First-principles data

r²SCAN+rVV10 shifted to the HSE06 gap run on K2PtSe2 (Immm) finished: na(589 nm) = 2.98, index of refraction along b at a wavelength of 589 nm = 2.61, refractive index nc at 589 nm = 2.08
rev-vdW-DF2 run on AgAuCl4 (C2/m) finished: cell volume per atom = 26.2 A^3/atom; vs lab value: AgAuCl4 (C2/c): volume 24.88 Å³/atom (diffraction)
r²SCAN+rVV10 run on Au2P2Se6 (C2/m) finished: nearest atom-pair distance across the interlayer gap = 3.61 Å
DFT (r2SCAN) run on Hf2MnSi2 (P4/mbm) finished: elastic constant C11 = 238 GPa, elastic constant C12 = 60.3 GPa, elastic constant C13 = 111 GPa, elastic constant C33 = 245 GPa, elastic constant C44 = 141 GPa, elastic constant C66 = 107 GPa